Simulation summary

Within PBEsol+DMFT, Ni7Si [Fm-3m] (-2.4% uniaxial strain along [111]) is found to have an electronic specific heat coefficient Cel/T of 62.160 mJ/(mol K²).

Within r2SCAN meta-GGA, KGd(CO3)2 [C2/c] is found to have a S_vib at 50 K of 21 J/(mol K), a S_vib at 100 K of 69 J/(mol K), a S_vib at 200 K of 150 J/(mol K), a S_vib at 298 K of 210 J/(mol K), a S_vib at 600 K of 339 J/(mol K) and a S_vib at 1000 K of 452 J/(mol K).

Na2MnSiO4 [Pc] was studied in r²SCAN+U, where its S_vib at 50 K equals 11.2 J/(mol K), its S_vib at 100 K equals 41.6 J/(mol K), its S_vib at 200 K equals 106.4 J/(mol K), its S_vib at 298 K equals 160.0 J/(mol K), its S_vib at 600 K equals 276.8 J/(mol K) and its S_vib at 1000 K equals 372.8 J/(mol K).

Within r²SCAN+U, tetragonal magnesium zinc manganese oxide Mg6ZnMnO8 [P4/mmm] is found to have a S_vib at 50 K of 5 J/(mol K), a S_vib at 100 K of 35 J/(mol K), a S_vib at 200 K of 146 J/(mol K), a S_vib at 298 K of 256 J/(mol K), a S_vib at 600 K of 498 J/(mol K) and a S_vib at 1000 K of 693 J/(mol K).

Within r2SCAN meta-GGA, orthorhombic calcium bismuth tantalum oxide CaBi2TaO8 [Cmmm] is found to have an E_hull of 96 meV/atom, a cohesive energy Ec of 5.10 eV atom⁻¹, a DOS at the Fermi level of 0.15 per eV per atom, a bare Sommerfeld coefficient of 4.3 mJ/(mol K²), a D_calc of 7.68 g/cm^3 and a DFT+SOC formation energy of -1.908 eV atom⁻¹.

Within r2SCAN meta-GGA, rhombohedral Pd2PtAu2 intermetallic [R-3m] is found to have an E_hull of 55 meV/atom, a cohesive energy Ec of 4.18 eV atom⁻¹, a DOS at the Fermi level of 0.83 per eV per atom, a bare Sommerfeld coefficient of 9.80 mJ/(mol K²), a D_calc of 16.62 g/cm^3 and a DFT+SOC formation energy of -0.043 eV atom⁻¹.

rhombohedral SrPdCuGa intermetallic [R3m] was studied in r2SCAN meta-GGA, where its E_hull equals 30 meV/atom, its cohesive energy Ec equals 3.67 eV atom⁻¹, its DOS at the Fermi level equals 0.45 per eV per atom, its bare Sommerfeld coefficient equals 4.24 mJ/(mol K²) and its D_calc equals 6.28 g/cm^3.

cubic yttrium iron antimonide Y3FeSb [Pm-3m] was studied in PBEsol+DMFT, where its electronic specific heat coefficient Cel/T equals 13.995 mJ/(mol K²).

Within PET-OMAD-S (machine-learned potential), Sr2CuO2I [R-3m] is found to have a minimum optical phonon frequency ω_min at the Γ point (imaginary modes negative) of 51.34 cm^-1, an orientation-averaged linear thermal expansion coefficient αL(300 K) of 12.83 ppm/K, a macroscopic Grüneisen parameter at room temperature of 1.108, a Cp at room temperature of 134.88 J/(mol K) and an entropy S at T = 298.15 K of 203.64 J/(mol K).

Within r2SCAN meta-GGA, Heusler Co2FeGe [Fm-3m] is found to have a S_vib at 50 K of 4.0 J/(mol K), a S_vib at 100 K of 24.8 J/(mol K), a S_vib at 200 K of 71.6 J/(mol K), a S_vib at 298 K of 106.4 J/(mol K), a S_vib at 600 K of 172.8 J/(mol K) and a S_vib at 1000 K of 223.2 J/(mol K).

orthorhombic gallium vanadium oxide GaVO4 [Cmcm] was studied in DFT (PBEsol), where its mean high-frequency relative permittivity equals 4.442, its orientation-averaged linear thermal expansion coefficient αL(300 K) equals 6.434 ppm/K, its macroscopic Grüneisen parameter at room temperature equals 0.723, its Cp at room temperature equals 109.32 J/(mol K), its entropy S at T = 298.15 K equals 103.26 J/(mol K) and its direction-averaged n(0) equals 2.108.

Within r²SCAN+rVV10, Ba2HfSe2S2 [I4/mmm] is found to have a heat capacity at constant volume (50 K) of 79.1 J/(mol K), a heat capacity at constant volume (100 K) of 128.1 J/(mol K), a heat capacity at constant volume (200 K) of 157.5 J/(mol K), a heat capacity at constant volume (298 K) of 165.9 J/(mol K), a heat capacity at constant volume (600 K) of 172.2 J/(mol K) and a heat capacity at constant volume (1000 K) of 173.6 J/(mol K).

Ca2PtCu4Ge3 [P-4m2] was studied in r2SCAN meta-GGA, where its E_hull equals 99 meV/atom, its cohesive energy Ec equals 4.11 eV atom⁻¹, its DOS at the Fermi level equals 0.36 per eV per atom, its bare Sommerfeld coefficient equals 8.6 mJ/(mol K²), its D_calc equals 7.24 g/cm^3 and its DFT+SOC formation energy equals -0.395 eV atom⁻¹.

Within r2SCAN meta-GGA, tetragonal SrY2In2 intermetallic [P4/mbm] is found to have an E_hull of 110 meV/atom, a cohesive energy Ec of 3.41 eV atom⁻¹, a DOS at the Fermi level of 0.75 per eV per atom, a bare Sommerfeld coefficient of 8.80 mJ/(mol K²) and a D_calc of 5.46 g/cm^3.

Within r2SCAN meta-GGA, rhombohedral scandium iron germanide ScFe6Ge4 [R-3m] is found to have an E_hull of 0.0 meV/atom, a cohesive energy Ec of 4.55 eV atom⁻¹, a DOS at the Fermi level of 0.26 per eV per atom, a bare Sommerfeld coefficient of 6.8 mJ/(mol K²) and a D_calc of 7.44 g/cm^3.

Within r²SCAN+rVV10, harmonic, at constant volume, Ag2InAlTe4 [I-4] is found to have a r²SCAN-calculated harmonic lattice heat capacity Cv at 298 K of 191.2 J/(mol K).

tetragonal hafnium zirconium arsenide HfZr2As2 [P4/mbm] was studied in r2SCAN meta-GGA, where its E_hull equals 42 meV/atom, its cohesive energy Ec equals 5.80 eV atom⁻¹, its DOS at the Fermi level equals 0.37 per eV per atom, its bare Sommerfeld coefficient equals 4.35 mJ/(mol K²), its D_calc equals 8.85 g/cm^3 and its DFT+SOC formation energy equals -1.101 eV atom⁻¹.

tetragonal barium platinum gold arsenide Ba2Pt4AuAs3 [P-4m2] was studied in r2SCAN meta-GGA, where its E_hull equals 111 meV/atom, its cohesive energy Ec equals 4.62 eV atom⁻¹, its DOS at the Fermi level equals 0.43 per eV per atom, its bare Sommerfeld coefficient equals 10.1 mJ/(mol K²), its D_calc equals 11.47 g/cm^3 and its DFT+SOC formation energy equals -0.709 eV atom⁻¹.

Within PBEsol+DMFT, orthorhombic Ti2Cl3Br3 [Amm2] (+3% equibiaxial strain in (010)) is found to have an electronic specific heat coefficient Cel/T of 41.504 mJ/(mol K²).

Within r2SCAN meta-GGA, Cs3CaCu2F9 [P-3m1] is found to have an E_hull of 63 meV/atom, a cohesive energy Ec of 4.08 eV atom⁻¹, a DOS at the Fermi level of 0.10 per eV per atom, a bare Sommerfeld coefficient of 3.5 mJ/(mol K²) and a D_calc of 5.17 g/cm^3.

Sc10NiZn3 [P63/mmc] was studied in r2SCAN meta-GGA, where its E_hull equals 0.0 meV/atom, its cohesive energy Ec equals 3.81 eV atom⁻¹, its DOS at the Fermi level equals 0.49 per eV per atom, its bare Sommerfeld coefficient equals 16.1 mJ/(mol K²) and its D_calc equals 4.00 g/cm^3.

tetragonal MgZr6In intermetallic [P4/mmm] was studied in r2SCAN meta-GGA, where its E_hull equals 24 meV/atom, its cohesive energy Ec equals 4.91 eV atom⁻¹, its DOS at the Fermi level equals 0.92 per eV per atom, its bare Sommerfeld coefficient equals 17.28 mJ/(mol K²) and its D_calc equals 6.37 g/cm^3.

Within PBEsol+DMFT, orthorhombic lanthanum rhodium germanide LaRhGe3 [Fmm2] is found to have an electronic specific heat coefficient Cel/T of 3.530 mJ/(mol K²). In experiments on LaRhGe3 (I4mm), the Sommerfeld coefficient is 4.92 mJ/(mol K²) (by heat capacity, on a single crystal).

Within r2SCAN meta-GGA, Ca3Ir(CN)3 [P63/m] is found to have a heat capacity at constant volume (50 K) of 43 J/(mol K), a heat capacity at constant volume (100 K) of 95 J/(mol K), a heat capacity at constant volume (200 K) of 154 J/(mol K), a heat capacity at constant volume (298 K) of 184 J/(mol K), a heat capacity at constant volume (600 K) of 219 J/(mol K) and a heat capacity at constant volume (1000 K) of 235 J/(mol K).

LaPd3 [Pm-3m] was studied in a learned potential, quasi-harmonic to first order, at constant pressure, without any electrons' part, on a structure that the potential relaxed and DFT didn't, where its constant-pressure heat capacity at room temperature from a machine-learning potential equals 99.6 J/(mol K).

Within r²SCAN, harmonic, tetragonal Be15PbGe16P32 [P-4] is found to have an upper bound over lower bound of the lowest forbidden phonon frequency range (DFT-r2SCAN, 1 if there is none) of 1.28, a zero-point energy (r2SCAN) of 60.0 meV/atom and a r2SCAN phonon entropy Sph(298 K) of 1338 J/(mol K).

Within r2SCAN meta-GGA, tetragonal strontium magnesium iridium antimonide Sr2MgIr4Sb3 [P-4m2] is found to have an E_hull of 61 meV/atom, a cohesive energy Ec of 4.74 eV atom⁻¹, a DOS at the Fermi level of 0.65 per eV per atom, a bare Sommerfeld coefficient of 15.3 mJ/(mol K²), a D_calc of 10.34 g/cm^3 and a DFT+SOC formation energy of -0.570 eV atom⁻¹.

orthorhombic scandium tantalum phosphide ScTaP [Pnma] was studied in r2SCAN meta-GGA, where its S_vib at 50 K equals 3.9 J/(mol K), its S_vib at 100 K equals 18.9 J/(mol K), its S_vib at 200 K equals 52.2 J/(mol K), its S_vib at 298 K equals 77.4 J/(mol K), its S_vib at 600 K equals 126.6 J/(mol K) and its S_vib at 1000 K equals 164.4 J/(mol K).

monoclinic scandium gallium aluminum sulfide ScGaAl2S6 [C2/c] was studied in r2SCAN meta-GGA, where its S_vib at 50 K equals 23 J/(mol K), its S_vib at 100 K equals 78 J/(mol K), its S_vib at 200 K equals 184 J/(mol K), its S_vib at 298 K equals 266 J/(mol K), its S_vib at 600 K equals 427 J/(mol K) and its S_vib at 1000 K equals 552 J/(mol K).

tetragonal Ba2MgAg4Al3 intermetallic [P-4m2] was studied in r2SCAN meta-GGA, where its E_hull equals 73 meV/atom, its cohesive energy Ec equals 3.02 eV atom⁻¹, its DOS at the Fermi level equals 0.73 per eV per atom, its bare Sommerfeld coefficient equals 17.2 mJ/(mol K²) and its D_calc equals 5.54 g/cm^3.

Within r²SCAN+rVV10, monoclinic Zn(NH3)2Cl [C2/c] is found to have an E_hull of 70 meV/atom, a cohesive energy Ec of 3.16 eV atom⁻¹, a DOS at the Fermi level of 0.04 per eV per atom, a bare Sommerfeld coefficient of 0.8 mJ/(mol K²) and a D_calc of 1.91 g/cm^3.

rhombohedral yttrium indium zirconium telluride Y3In3ZrTe8 [R-3m] was studied in r²SCAN+rVV10, where its E_hull equals 32 meV/atom, its cohesive energy Ec equals 4.24 eV atom⁻¹, its DOS at the Fermi level equals 0.07 per eV per atom, its bare Sommerfeld coefficient equals 2.7 mJ/(mol K²), its D_calc equals 5.63 g/cm^3 and its DFT+SOC formation energy equals -1.102 eV atom⁻¹.